Experimentally, InVO4 (Cmcm) has a = 5.733, b = 8.501, c = 6.559 Å (powder XRD, on the paper's own axes). We ran revPBE on CrVO4-type InVO4 and found that its lattice constant a is 5.825 Å, its lattice constant b is 8.803 Å and its lattice constant c is 6.801 Å.
We ran DFT-r2SCAN on ScTlGeCl6 in P312, No. 149 and found that its lattice constant a is 6.744 Å, its lattice constant c is 6.910 Å, its density is 3.263 g/cm³ and its mean distance to the nearest neighbour is 2.597 Å.
When ordered Mg1.5Zn0.5SiO4 in Cm, No. 8 (+1% [001] uniaxial strain) is calculated with DFT-HSE06, the lattice constant a is 9.373 Å, the lattice constant b is 2.755 Å, the lattice constant c is 9.509 Å, the density is 4.361 g/cm³, the mean distance to the nearest neighbour is 1.852 Å and the shortest distance from Si to its first shell of neighbours is 1.712 Å.
We ran DFT-r2SCAN on the Ag(Pd) defect in Ti2PdIn in P4/mmm, No. 123 (1 out of 8) and found that its lattice constant a is 3.996 Å, its lattice constant c is 4.281 Å, its mean distance from the doped site to its 12 nearest neighbours is 2.924 Å and its change in volume per atom is 0.636 %.
In the lab, Ge3N4 (Fd-3m) shows a = 8.213 Å (powder, X-ray diffraction). We ran BEEF-vdW on γ-Ge3N4 and found that its lattice constant a is 8.326 Å.
When Tm3Mn3B in I41/amd, No. 141 is calculated with DFT-PBE, the lattice constant a is 9.077 Å and the lattice constant c is 13.11 Å.
When the S(O) defect (2-fold site) in Ni2V2O7 in C2/m, No. 12 (1 out of 21) is calculated with DFT-r2SCAN, the lattice constant a is 6.556 Å, the lattice constant b is 8.457 Å, the lattice constant c is 4.910 Å and the change in volume per atom is 2.887 %.
We ran DFT-r2SCAN on Y2O2Se in P-3m1, No. 164 and found that its lattice constant a is 3.832 Å, its lattice constant c is 6.804 Å, its density is 5.541 g/cm³ and its mean distance to the nearest neighbour is 2.413 Å.